| Formula | Space group | System | Functional | Result | experimental value |
|---|---|---|---|---|---|
| Sn3O4 | No. 14 | at 600 K | r2SCAN+rVV10 | κ_L along a 1.5 W/m-K; b-axis lattice thermal conductivity 4.7 W/m-K; κ_lat (c axis) 6.2 W/m-K | - |
| In2AlAs3 | No. 119 | at 300 K | r2SCAN+rVV10 | phonon thermal conductivity 18 W/m-K; k_L (no isotope scattering) 18 W/m-K; κ_L at 100 nm grain size 6.3 W/m-K; phonon thermal diffusivity 12 mm²/s; isochoric volumetric heat capacity 1.47 MJ/(m³ K); heat-capacity-weighted anharmonic linewidth-to-frequency ratio in percent 0.65 | - |
| Ce4N2Se3 | No. 15 | at 600 K | r2SCAN meta-GGA | κ_L along a 1.1 W/m-K; b-axis lattice thermal conductivity 1.3 W/m-K; κ_lat (c axis) 1.1 W/m-K | - |
| RuAl2 | No. 70 | at 300 K | r2SCAN meta-GGA | phonon thermal conductivity 18 W/m-K; k_L (no isotope scattering) 18 W/m-K; κ_L at 100 nm grain size 12 W/m-K; phonon thermal diffusivity 6.8 mm²/s; isochoric volumetric heat capacity 2.58 MJ/(m³ K); heat-capacity-weighted anharmonic linewidth-to-frequency ratio in percent 0.72 | thermal conductivity = 13 W/(m K) (polycrystal, 89% dense, 295 K, total conductivity of a poor electrical conductor) |
| BaPr2CuO5 | No. 127 | at 300 K | r2SCAN meta-GGA | κ_L along a 3.5 W/m-K; b-axis lattice thermal conductivity 3.5 W/m-K; κ_lat (c axis) 3.6 W/m-K | - |
| Ag2MnGeS4 | No. 82 | at 300 K | r2SCAN meta-GGA | κ_L along a 0.71 W/m-K; b-axis lattice thermal conductivity 0.71 W/m-K; κ_lat (c axis) 0.60 W/m-K | - |
| InCrCl6 | C2 | at 300 K | r2SCAN+U+rVV10 | phonon thermal conductivity 3.2 W/m-K; k_L (no isotope scattering) 3.3 W/m-K; κ_L at 100 nm grain size 2.2 W/m-K; phonon thermal diffusivity 2.1 mm²/s; isochoric volumetric heat capacity 1.56 MJ/(m³ K); heat-capacity-weighted anharmonic linewidth-to-frequency ratio in percent 1.6 | - |
| ZnMoN2 | No. 194 | at 600 K | r2SCAN meta-GGA | phonon thermal conductivity 6.6 W/m-K; k_L (no isotope scattering) 6.8 W/m-K; κ_L at 100 nm grain size 6.0 W/m-K; phonon thermal diffusivity 1.7 mm²/s; isochoric volumetric heat capacity 3.91 MJ/(m³ K); heat-capacity-weighted anharmonic linewidth-to-frequency ratio in percent 3.3 | - |
| Ga4V2O9 | No. 165 | at 600 K | r2SCAN+U | κ_L along a 2.9 W/m-K; b-axis lattice thermal conductivity 2.9 W/m-K; κ_lat (c axis) 4.2 W/m-K | - |
| Zr3N4 | R-3m | at 300 K | r2SCAN meta-GGA | κ_L along a 5.3 W/m-K; b-axis lattice thermal conductivity 5.3 W/m-K; κ_lat (c axis) 4.5 W/m-K | - |
| BaMnO2Br | Cmcm | at 300 K | r2SCAN+U | κ_L along a 3.9 W/m-K; b-axis lattice thermal conductivity 1.4 W/m-K; κ_lat (c axis) 9.5 W/m-K | - |
| BaTe | No. 221 | at 300 K | r2SCAN+rVV10 | phonon thermal conductivity 1.9 W/m-K; k_L (no isotope scattering) 1.9 W/m-K; κ_L at 100 nm grain size 1.5 W/m-K; phonon thermal diffusivity 1.7 mm²/s; isochoric volumetric heat capacity 1.10 MJ/(m³ K); heat-capacity-weighted anharmonic linewidth-to-frequency ratio in percent 5.7 | - |